Simulation summary

Crystal, Symmetry, Theory, Result, measured
Ba5SrAu5, C2/m, DFT (r2SCAN), energy above hull (E_hull) 35 meV atom⁻¹; cohesive energy E_c 3.35 eV/atom; electronic DOS g(E_F) 0.62 per eV per atom; γ_band 16.2 mJ/(mol K²); ρ 6.77 g/cm^3; energy of formation including the spin-orbit interaction -0.689 eV/atom, -
Mn2TiSe3, Pm, r²SCAN+rVV10, energy above hull (E_hull) 154 meV atom⁻¹; cohesive energy E_c 4.23 eV/atom; electronic DOS g(E_F) 0.34 per eV per atom; γ_band 4.74 mJ/(mol K²); ρ 5.38 g/cm^3, -
Ba2Au3ZnIn4, P-4m2, DFT (r2SCAN), energy above hull (E_hull) 28 meV atom⁻¹; cohesive energy E_c 3.13 eV/atom; electronic DOS g(E_F) 0.53 per eV per atom; γ_band 12.5 mJ/(mol K²); ρ 8.82 g/cm^3; energy of formation including the spin-orbit interaction -0.595 eV/atom, -
TiRhCuSn, F-43m, DFT (r2SCAN), energy above hull (E_hull) 52 meV atom⁻¹; cohesive energy E_c 4.79 eV/atom; electronic DOS g(E_F) 0.13 per eV per atom; γ_band 1.24 mJ/(mol K²); ρ 9.01 g/cm^3; energy of formation including the spin-orbit interaction -0.472 eV/atom, -
TiMoB4, Immm, DFT (r2SCAN), energy above hull (E_hull) 42 meV atom⁻¹; cohesive energy E_c 6.59 eV/atom; electronic DOS g(E_F) 0.30 per eV per atom; γ_band 4.20 mJ/(mol K²); ρ 6.04 g/cm^3, -
YV2Ga4, I4/mmm, DFT (r2SCAN), energy above hull (E_hull) 0.0 meV atom⁻¹; cohesive energy E_c 4.06 eV/atom; electronic DOS g(E_F) 0.51 per eV per atom; γ_band 8.40 mJ/(mol K²); ρ 6.72 g/cm^3, -
Sr3Pt7Si2, R-3m, DFT (r2SCAN), energy above hull (E_hull) 0.0 meV atom⁻¹; cohesive energy E_c 5.53 eV/atom; electronic DOS g(E_F) 0.33 per eV per atom; γ_band 9.2 mJ/(mol K²); ρ 12.27 g/cm^3; energy of formation including the spin-orbit interaction -0.953 eV/atom, -
SrVNiAs2, I-4m2, DFT (r2SCAN), energy above hull (E_hull) 0.0 meV atom⁻¹; cohesive energy E_c 4.22 eV/atom; electronic DOS g(E_F) 0.38 per eV per atom; γ_band 4.50 mJ/(mol K²); ρ 5.83 g/cm^3, -
Y3PtO, Cmcm, DFT (r2SCAN), energy above hull (E_hull) 63 meV atom⁻¹; cohesive energy E_c 6.00 eV/atom; electronic DOS g(E_F) 0.67 per eV per atom; γ_band 7.95 mJ/(mol K²); ρ 7.67 g/cm^3; energy of formation including the spin-orbit interaction -1.824 eV/atom, -
Sc2MgIn, Fm-3m, DFT (r2SCAN), energy above hull (E_hull) 5 meV atom⁻¹; cohesive energy E_c 3.40 eV/atom; electronic DOS g(E_F) 0.72 per eV per atom; γ_band 6.84 mJ/(mol K²); ρ 4.25 g/cm^3, -
Bi2InS4, Pbam, DFT (r2SCAN), energy above hull (E_hull) 122 meV atom⁻¹; cohesive energy E_c 3.09 eV/atom; electronic DOS g(E_F) 0.42 per eV per atom; γ_band 6.93 mJ/(mol K²); ρ 6.34 g/cm^3; energy of formation including the spin-orbit interaction -0.365 eV/atom, -
Y2Pt3CuGe4, P-4m2, DFT (r2SCAN), energy above hull (E_hull) 1 meV atom⁻¹; cohesive energy E_c 5.32 eV/atom; electronic DOS g(E_F) 0.42 per eV per atom; γ_band 10.0 mJ/(mol K²); ρ 10.25 g/cm^3; energy of formation including the spin-orbit interaction -0.840 eV/atom, -
Ag4AuIn, C2/m, DFT (r2SCAN), energy above hull (E_hull) 23 meV atom⁻¹; cohesive energy E_c 2.96 eV/atom; electronic DOS g(E_F) 0.28 per eV per atom; γ_band 3.90 mJ/(mol K²); ρ 11.44 g/cm^3; energy of formation including the spin-orbit interaction -0.077 eV/atom, -
BaAg2, I4_1/amd, DFT (r2SCAN), energy above hull (E_hull) 19 meV atom⁻¹; cohesive energy E_c 2.86 eV/atom; electronic DOS g(E_F) 0.47 per eV per atom; γ_band 3.36 mJ/(mol K²); ρ 6.46 g/cm^3, -
RbPtTeO6, P312, DFT (r2SCAN), energy above hull (E_hull) 40 meV atom⁻¹; cohesive energy E_c 3.89 eV/atom; electronic DOS g(E_F) 0.11 per eV per atom; γ_band 2.25 mJ/(mol K²); ρ 5.55 g/cm^3; energy of formation including the spin-orbit interaction -1.039 eV/atom, -
AgSn3Te4, I4/mmm, r²SCAN+rVV10, energy above hull (E_hull) 27 meV atom⁻¹; cohesive energy E_c 3.17 eV/atom; electronic DOS g(E_F) 0.40 per eV per atom; γ_band 7.52 mJ/(mol K²); ρ 6.87 g/cm^3; energy of formation including the spin-orbit interaction -0.209 eV/atom, -
Sc6Zn5Sn, Cmmm, DFT (r2SCAN), energy above hull (E_hull) 33 meV atom⁻¹; cohesive energy E_c 3.35 eV/atom; electronic DOS g(E_F) 0.77 per eV per atom; γ_band 21.8 mJ/(mol K²); ρ 5.17 g/cm^3; energy of formation including the spin-orbit interaction -0.452 eV/atom, -
Pd4PtCu7, P-3m1, DFT (r2SCAN), energy above hull (E_hull) 56 meV atom⁻¹; cohesive energy E_c 4.19 eV/atom; electronic DOS g(E_F) 0.42 per eV per atom; γ_band 12.0 mJ/(mol K²); ρ 11.23 g/cm^3; energy of formation including the spin-orbit interaction -0.078 eV/atom, -
URhSi, Pnma, DFT (r2SCAN), energy above hull (E_hull) 15 meV atom⁻¹; cohesive energy E_c 5.99 eV/atom; electronic DOS g(E_F) 0.94 per eV per atom; γ_band 6.63 mJ/(mol K²); ρ 11.31 g/cm^3; energy of formation including the spin-orbit interaction -0.811 eV/atom, "Sommerfeld coefficient 177 mJ/(mol K²) (extrapolated from below the Curie temperature, from the heat capacity, on a slightly silicon-poor single crystal)"
NiIr8, I4/mmm, DFT (r2SCAN), energy above hull (E_hull) 33 meV atom⁻¹; cohesive energy E_c 6.82 eV/atom; electronic DOS g(E_F) 1.06 per eV per atom; γ_band 22.59 mJ/(mol K²); ρ 21.23 g/cm^3; energy of formation including the spin-orbit interaction 0.019 eV/atom, -
ScTiZn6, P-6m2, DFT (r2SCAN), energy above hull (E_hull) 39 meV atom⁻¹; cohesive energy E_c 2.46 eV/atom; electronic DOS g(E_F) 0.37 per eV per atom; γ_band 7.04 mJ/(mol K²); ρ 6.63 g/cm^3, -
La3MgIr8, R3m, DFT (r2SCAN), energy above hull (E_hull) 39 meV atom⁻¹; cohesive energy E_c 6.51 eV/atom; electronic DOS g(E_F) 0.87 per eV per atom; γ_band 24.6 mJ/(mol K²); ρ 14.81 g/cm^3; energy of formation including the spin-orbit interaction -0.635 eV/atom, -
LaMnPdSi2, I-4m2, DFT (r2SCAN), energy above hull (E_hull) 0.0 meV atom⁻¹; cohesive energy E_c 4.94 eV/atom; electronic DOS g(E_F) 0.30 per eV per atom; γ_band 3.55 mJ/(mol K²); ρ 6.41 g/cm^3, -
LaMg2AuGa, I4mm, DFT (r2SCAN), energy above hull (E_hull) 35 meV atom⁻¹; cohesive energy E_c 3.33 eV/atom; electronic DOS g(E_F) 0.61 per eV per atom; γ_band 7.15 mJ/(mol K²); ρ 6.55 g/cm^3; energy of formation including the spin-orbit interaction -0.617 eV/atom, -